Calculated properties

Ir3 Sr1 Ti2 (space group P4/mmm) (in the unit cell of LaTi2Ir3) was studied in HSE06, where its lowest ω_opt(Γ) (< 0 if imaginary) equals 65.52 cm-1.
Cl (space group P21/c) (at 1.5 GPa) was studied in BEEF-vdW (remark: doubtful: it relaxed to a cell whose proportions differ from the given one's by over 8%), where its lowest ω_opt(Γ) (< 0 if imaginary) equals 61.87 cm-1.
Within PET-MAD-S 1.6 (machine-learned potential), Ag1 Au1 Cl6 (space group R-3) is found to have a lowest ω_opt(Γ) (< 0 if imaginary) of 72.74 cm-1.
L10 VRh was studied in r²SCAN, where its lowest ω_opt(Γ) (< 0 if imaginary) equals 176.8 cm-1.
Within r²SCAN, Li2LaAlO4 (space group I-42m) (+1.6% biaxial strain in the (110) plane) is found to have a lowest ω_opt(Γ) (< 0 if imaginary) of 166.1 cm-1, an average high-frequency dielectric constant of 3.524 and a direction-averaged n(0) of 1.877.
Within PET-OMat-S (machine-learned potential), S1 Te2 Zn3 (space group P1) is found to have a lowest ω_opt(Γ) (< 0 if imaginary) of 45.66 cm-1.
PdAl2 (space group Fm-3m) (+1.2% biaxial strain in the (001) plane) was studied in PBEsol, where its lowest ω_opt(Γ) (< 0 if imaginary) equals 235.7 cm-1.
Within SevenNet-l3i5 (machine-learned potential), HfZr4C4O (space group I4/mmm) is found to have a lowest ω_opt(Γ) (< 0 if imaginary) of 76.50 cm-1.
Within r²SCAN, NiAgIn4 (space group P4/mmm) is found to have a lowest ω_opt(Γ) (< 0 if imaginary) of 72.17 cm-1.
Within PBEsol, Pb3 Si2 Sn3 (space group P3m1) is found to have a lowest ω_opt(Γ) (< 0 if imaginary) of 17.82 cm-1.
Within PET-MAD-S 1.6+D3(BJ) (machine-learned potential), Pt1 S6 Sn1 Ti1 (space group R3) is found to have a lowest ω_opt(Γ) (< 0 if imaginary) of 58.27 cm-1.
Within PBEsol, Ge1 S2 Sr1 (space group P4/mmm) is found to have a lowest ω_opt(Γ) (< 0 if imaginary) of -185.6 cm-1.
Within PBEsol, lithium fluoride ((110)-plane biaxial strain: +1.6%) is found to have a lowest ω_opt(Γ) (< 0 if imaginary) of 270.1 cm-1.
Al4 Cu3 Ru1 (space group Cmmm) was studied in HSE06, where its lowest ω_opt(Γ) (< 0 if imaginary) equals 99.36 cm-1.
Sc2CoIn (space group P4/mmm) was studied in r²SCAN, where its lowest ω_opt(Γ) (< 0 if imaginary) equals 121.4 cm-1.
Within PBEsol, carbon dioxide (space group C2) ((001)-plane biaxial strain: -1%) is found to have a lowest ω_opt(Γ) (< 0 if imaginary) of 148.4 cm-1, an average high-frequency dielectric constant of 2.797 and a direction-averaged n(0) of 1.672. Experimentally, unstrained CO2 (cubic) has a refractive index of 1.4 (at 589 nm, solid CO2).
Ni1 P4 Pd3 Ru4 (space group P-43m) was studied in SevenNet-0 (machine-learned potential), where its lowest ω_opt(Γ) (< 0 if imaginary) equals 52.08 cm-1.
Ba3 Cu2 Mg2 Sb4 (space group P-3m1) was studied in vdW-DF3-opt2, where its lowest ω_opt(Γ) (< 0 if imaginary) equals 39.75 cm-1.
Within PBEsol, Hg1 O3 Zn2 (space group R-3m) is found to have a lowest ω_opt(Γ) (< 0 if imaginary) of 75.68 cm-1.
Co2 Ga1 Li1 S4 (space group I-42m) was studied in HSE06, where its lowest ω_opt(Γ) (< 0 if imaginary) equals 122.9 cm-1.
In2 N6 Sc3 Y1 (space group P-3m1) was studied in PET-OMAD-S (machine-learned potential), where its lowest ω_opt(Γ) (< 0 if imaginary) equals 76.63 cm-1, its mean phonon thermal conductivity κ_ph at a temperature of 300 K equals 8.914 W m⁻¹ K⁻¹, its phonon thermal conductivity κ_ph in the plane normal to c at room temperature equals 9.762 W m⁻¹ K⁻¹, its lattice thermal conductivity parallel to c (300 K) equals 7.218 W m⁻¹ K⁻¹ and its average κ_L at room temperature (isotopically pure) equals 8.919 W m⁻¹ K⁻¹.
Within r²SCAN, Al1 Zn2 Zr1 (space group P4/mmm) is found to have a lowest ω_opt(Γ) (< 0 if imaginary) of 132.2 cm-1.
K2 Li2 Se1 Te1 (space group P4mm) (uniaxial strain ε = -2.4% along [110]) was studied in r²SCAN+D3(BJ), where its lowest ω_opt(Γ) (< 0 if imaginary) equals 80.92 cm-1, its average high-frequency dielectric constant equals 3.972 and its direction-averaged n(0) equals 1.993.
Within PET-OMAD-S (machine-learned potential), Al5 As2 Sb3 (space group R-3m) is found to have a lowest ω_opt(Γ) (< 0 if imaginary) of 50.10 cm-1.
Within PBEsol, CaCdLaAg (space group P4mm) is found to have a lowest ω_opt(Γ) (< 0 if imaginary) of 76.03 cm-1.
Ga4NPAs2 (space group Amm2) was studied in r²SCAN, where its lowest ω_opt(Γ) (< 0 if imaginary) equals 71.04 cm-1.
Within HSE06, Cu2 S3 Si1 (space group Cmc21) ((001)-plane biaxial strain: -3%) is found to have a lowest ω_opt(Γ) (< 0 if imaginary) of 69.88 cm-1.
Within r²SCAN, Ge2 Sb1 Tl1 (space group I-42d) is found to have a lowest ω_opt(Γ) (< 0 if imaginary) of 29.56 cm-1.
Within PET-MAD-S 1.6 (machine-learned potential), Al3 As1 Sb2 (space group P-3m1) is found to have a lowest ω_opt(Γ) (< 0 if imaginary) of 65.27 cm-1.
Within r²SCAN+D3(BJ), CaMgBiBr (space group R-3m) (on the lattice of CaMgBiI) is found to have a lowest ω_opt(Γ) (< 0 if imaginary) of 34.87 cm-1.
Al1 Br6 Rh1 (space group C2) was studied in SevenNet-0+D3(BJ) (machine-learned potential), where its lowest ω_opt(Γ) (< 0 if imaginary) equals 54.27 cm-1.
alpha-quartz silica ((0001)-plane biaxial strain: -2%) was studied in PBEsol, where its lowest ω_opt(Γ) (< 0 if imaginary) equals 128.8 cm-1, its mean phonon thermal conductivity κ_ph at a temperature of 300 K equals 7.107 W m⁻¹ K⁻¹, its phonon thermal conductivity κ_ph in the plane normal to c at room temperature equals 5.209 W m⁻¹ K⁻¹, its lattice thermal conductivity parallel to c (300 K) equals 10.90 W m⁻¹ K⁻¹ and its average κ_L at room temperature (isotopically pure) equals 7.123 W m⁻¹ K⁻¹. In the lab, unstrained SiO2 (P3121) shows a thermal conductivity of 6.21 W/(m K) (single crystal, in the basal plane, 300 K, TPRC recommended value from compiled measurements). In the lab, unstrained SiO2 (quartz, P3121) shows a thermal conductivity of 9 W/(m K) and a thermal conductivity of 10 W/(m K) (single crystal, along c, 300 K).